Computed values

[r²SCAN] GaZnBa [#187]: energy above the hull (EAH) = 46 meV per atom, energy of cohesion = 2.49 eV atom⁻¹, density of states at the Fermi level = 0.71 per eV per atom, γ_band = 5.01 mJ/(mol K²), D_calc = 5.26 g/cc
[r²SCAN] Zr3InN2 [#194]: energy above the hull (EAH) = 26 meV per atom, energy of cohesion = 6.28 eV atom⁻¹, density of states at the Fermi level = 0.48 per eV per atom, γ_band = 6.84 mJ/(mol K²), D_calc = 7.39 g/cc
[r²SCAN] Tl2Sc2Gd2O [#139]: energy above the hull (EAH) = 0.0 meV per atom, energy of cohesion = 4.58 eV atom⁻¹, density of states at the Fermi level = 0.22 per eV per atom, γ_band = 3.64 mJ/(mol K²), D_calc = 8.67 g/cc, SOC-corrected formation energy = -1.327 eV atom⁻¹
[r²SCAN] HfIrSi [Pnma]: energy above the hull (EAH) = 0.0 meV per atom, energy of cohesion = 7.21 eV atom⁻¹, density of states at the Fermi level = 0.58 per eV per atom, γ_band = 4.08 mJ/(mol K²), D_calc = 14.07 g/cc, SOC-corrected formation energy = -1.159 eV atom⁻¹
[r²SCAN] cubic SrMoO3 [Pm-3m]: energy above the hull (EAH) = 0.0 meV per atom, energy of cohesion = 5.83 eV atom⁻¹, density of states at the Fermi level = 0.28 per eV per atom, γ_band = 3.25 mJ/(mol K²), D_calc = 6.07 g/cc [observed: density = 6.127 g/cm³ (cubic perovskite, theoretical density); SrMoO3 (Imma): Sommerfeld coefficient = 7.9 mJ/(mol K²) (roughly, from the heat capacity, on single crystals)]
[r²SCAN] Sn4CuPt3Ca2 [#115]: energy above the hull (EAH) = 64 meV per atom, energy of cohesion = 4.50 eV atom⁻¹, density of states at the Fermi level = 0.40 per eV per atom, γ_band = 9.4 mJ/(mol K²), D_calc = 9.06 g/cc, SOC-corrected formation energy = -0.664 eV atom⁻¹
[r2SCAN+rVV10] Nd5Sb3 [#193] (remark: 4f levels left out): energy above the hull (EAH) = 0.0 meV per atom, density of states at the Fermi level = 0.84 per eV per atom, γ_band = 15.84 mJ/(mol K²), D_calc = 7.44 g/cc, SOC-corrected formation energy = -1.159 eV atom⁻¹
[r²SCAN] Hf3MgN4 [#221]: energy above the hull (EAH) = 0.0 meV per atom, energy of cohesion = 6.82 eV atom⁻¹, density of states at the Fermi level = 0.14 per eV per atom, γ_band = 2.64 mJ/(mol K²), D_calc = 11.33 g/cc, SOC-corrected formation energy = -1.822 eV atom⁻¹
[r²SCAN] Sn4RhMg [#140]: energy above the hull (EAH) = 59 meV per atom, energy of cohesion = 3.58 eV atom⁻¹, density of states at the Fermi level = 0.45 per eV per atom, γ_band = 6.36 mJ/(mol K²), D_calc = 7.46 g/cc, SOC-corrected formation energy = -0.206 eV atom⁻¹
[r²SCAN] Zr5TiAl3 [P63/mcm]: energy above the hull (EAH) = 24 meV per atom, energy of cohesion = 5.26 eV atom⁻¹, density of states at the Fermi level = 0.76 per eV per atom, γ_band = 16.20 mJ/(mol K²), D_calc = 5.37 g/cc
[r²SCAN] Ta2Mn3Al [P63/mmc]: energy above the hull (EAH) = 0.0 meV per atom, energy of cohesion = 5.08 eV atom⁻¹, density of states at the Fermi level = 0.49 per eV per atom, γ_band = 6.96 mJ/(mol K²), D_calc = 10.67 g/cc, SOC-corrected formation energy = -0.218 eV atom⁻¹
[r2SCAN+rVV10] ZrCuTe2 [#11]: energy above the hull (EAH) = 93 meV per atom, energy of cohesion = 4.48 eV atom⁻¹, density of states at the Fermi level = 0.35 per eV per atom, γ_band = 3.32 mJ/(mol K²), D_calc = 6.88 g/cc, SOC-corrected formation energy = -0.692 eV atom⁻¹